First-principles data

crystal & space group & system & functional & remark & result & experiment \\
\hline
hexagonal BN & - & Mg incorporated on the B sublattice next to C incorporated on the B sublattice & HSE06 hybrid DFT & - & net spin moment (charge +1) 1 μB; net spin moment (charge 0) 0 μB & - \\
Ba2CeTcO6 & Fm-3m, cubic & - & GGA-PBEsol & - & density 6.81 g/cm³; energy above competing phases 6 meV/atom & - \\
TbHoZn2As2O2 & P4mm & - & r2SCAN meta-GGA & - & formation energy -2.06 eV per atom & - \\
CaMg2As2 & P-3m1, trigonal & - & r²SCAN+rVV10 & - & volume 23.1 Å³ per atom & volume = 23.26 Å³/atom (diffraction) \\
FePt5As & P4/mmm, tetragonal & - & r2SCAN meta-GGA & - & formation energy -0.30 eV per atom & - \\
film of titanium dioxide (100) [P42/mnm] on orthorhombic magnesium tetraboride (101) & - & - & r²SCAN+rVV10 with HSE06 band edges & - & valence offset (film less substrate) -3.24 eV; conduction offset (film less substrate) -0.54 eV & - \\
TaNb3Ni2 & Fmm2, orthorhombic & - & r2SCAN meta-GGA & - & states at Fermi level with spin-orbit coupling 1.10 per eV per atom; cohesive energy with spin-orbit coupling 6.14 eV/atom & - \\
AgCoSe2 & R3m, rhombohedral & - & HSE06 hybrid DFT & - & computed band gap 0.75 eV & - \\
CuAuIn & Imma, orthorhombic & - & r2SCAN meta-GGA & - & states at the Fermi level 0.29 per eV per atom & - \\
R-3m PtCoO2(0001) on Fm-3m NaH(100) & - & - & r²SCAN+rVV10 & this method failed a lab check: work of separation & work of separation 2.70 J/m² & - \\
NaCl-type CoN & - & - & rSCAN & doubtful: it includes the strain energy of another functional's geometry & formation energy 0.36 eV per atom & - \\
CuNb3O8 & P21/c, monoclinic & - & r²SCAN0 & - & computed least direct gap 2.97 eV & smallest direct gap = 1.45 eV (powder, optical absorption edge) \\